Calculated properties

CaB3O4(OH)3 [P21/c] by DFT (r2SCAN) → calculated E_g^dir 6.51 eV
Na5PaTe5 [C2/m] by r2SCAN+rVV10 → energy above hull (E_hull) 48 meV atom⁻¹, atomization energy per atom 3.34 eV atom⁻¹, density 4.33 g/cc, spin-orbit-corrected formation energy per atom -1.072 eV atom⁻¹
Sr2NiNbO6 [I4/m], (103) surface by DFT (r2SCAN) → surface energy σ 1.15 J m⁻²
intermetallic Y2Pd2Al [Immm, #71] by DFT (r2SCAN) → Bader volume averaged over Y sites 16.4 Å^3, Bader volume averaged over Pd sites 27.2 Å^3, Bader volume averaged over Al sites 17.3 Å^3
intermetallic Ba2IrAu3Sn4 [P-4m2, #115] by DFT (r2SCAN) → electronic DOS at the Fermi energy 0.54 per eV per atom
radium gadolinium iron oxide RaGdFe2O5 [P4/mmm, #123] by r2SCAN+U → VB1–VB2 splitting in the spin channel of the VBM 1.46 eV
cubic ZnSe (110)/cubic Rb2Se (110) junction by r2SCAN+rVV10 → work of separation (WoS) 0.590 J m⁻², minimum atom–atom distance between film and substrate 2.39 angstrom, interface dipole 2.31 eV
Mg1 Se2 Te2 Zn3 [Cmm2, #35] by hybrid DFT (HSE06) → calculated lowest direct band-gap energy E_dir 2.074 eV, median optical transition energy 5.918 eV
magnesium cyanamide [P63/mmc, #194] by DFT (r2SCAN) → ε_s 8.1
intermetallic CrFe2Ni [Cmm2, #35] by r2SCAN+SOC → spin magnetization 1.36 T
intermetallic YCu4Zn2 [I4/mmm, #139], ε_biax = +1.5% in the (001) plane by SevenNet-0 (machine-learned potential) → strain energy 3.461 meV atom⁻¹, mean biaxial stress (tension positive) 2.392 GPa
tantalum dioxide [Pbca, #61], (010) face, top layer half a plane of O, then Ta, O, O, Ta, 2 O and Ta by DFT (r2SCAN) → isotropic surface stress f (tensile positive) -3.3 N/m
Br2 Hg3 Se2 [C2/m, #12] by OFR2 → a-axis length 17.513 angstrom, unit-cell parameter b 9.329 angstrom, lattice constant c 9.896 angstrom, lattice angle β 90.68 ° [measured: a = 17.529, b = 9.408, c = 9.775 Å (on the paper's own axes)]
intermetallic Cu5Au4Al [P-1, #2] by DFT (r2SCAN) → C44 41.5 GPa, C55 41.9 GPa, C66 32.2 GPa, C14 15.0 GPa, C15 11.6 GPa, C16 -13.5 GPa
double perovskite strontium magnesium tungstate [I4/m, #87], temperature: 300 by r2SCAN+U → c-axis lattice thermal conductivity at 300 K from the Boltzmann transport equation with r2SCAN+U 3.01 W m-1 K-1
C14H12N2O [P-1, #2] by r2SCAN+rVV10 shifted to the HSE06 gap → E_onset (direct absorption, α = 1/μm) 4.10 eV, calculated E_onset − E_g 0.38 eV, E_onset (direct absorption, α = 10/μm) 4.14 eV, direct optical absorption coefficient α at λ = 589 nm 0.00 per μm, η_max of an ideal 0.5 μm thick solar cell (direct transitions only) 0.2 %
3C-silicon carbide, rhodium at the silicon position by r2SCAN with HSE06 band edges (remark: further charges may be stable) → zero-phonon energy for hole capture at a centre of charge 0 1.52 eV, structural relaxation energy after a defect of charge 0 captures a hole 0.27 eV, average phonon energy ⟨ħω⟩ for hole trapping at a defect of charge 0 83 meV, HR factor S, lower limit (h⁺ capture, charge state 0) 3.3, classical energy barrier for hole capture by multiphonon emission at charge 0 1.44 eV, emission peak energy for radiative hole capture in charge state 0 1.25 eV
barium silver titanium oxide Ba4AgTi3O12 [Im-3m, #229] by DFT (r2SCAN) → plasma frequency ω_p 2.61 eV, r.m.s. Fermi speed 4.50 ×10⁵ m/s, electrical resistivity times electron MFP 34.6 ×10⁻¹⁶ Ω m²
intermetallic ErPdPb [P-62m, #189] by DFT (r2SCAN) → plasma frequency ω_p 3.18 eV, r.m.s. Fermi speed 5.43 ×10⁵ m/s, electrical resistivity times electron MFP 28.1 ×10⁻¹⁶ Ω m², lowest plasma frequency ω_p 1.77 eV, largest intraband plasma frequency 4.90 eV, figure of merit ρλ along the optimal transport axis 13.0 ×10⁻¹⁶ Ω m²
zirconium cobalt silicide Zr3Co6Si2 [Im-3m, #229] by DFT (r2SCAN) → heat of formation -0.50 eV atom⁻¹
Sb4 Se1 Y5 [Immm, #71] by r2SCAN+rVV10 → N(E_F) including spin-orbit coupling 0.22 per eV per atom
In2GeTe4 [I-4m2], on the lattice of Bi2GeTe4 by DFT-LDA → density of states within about 0.2 eV of the Fermi energy 0.644 states/eV per atom
SrCd3S4 [P4/mmm] by LC-ωPBE → calculated lowest direct band-gap energy E_dir 6.778 eV
strontium triarsenide [C2/m, #12] by r2SCAN+rVV10 → bulk modulus divided by modulus of rigidity 1.69, v_l 3.97 km s⁻¹, transverse sound velocity 2.28 km s⁻¹, mean sound velocity v_m 2.53 km s⁻¹, θ_Debye 258 K, minimum lattice contribution to the thermal conductivity 0.56 W m-1 K-1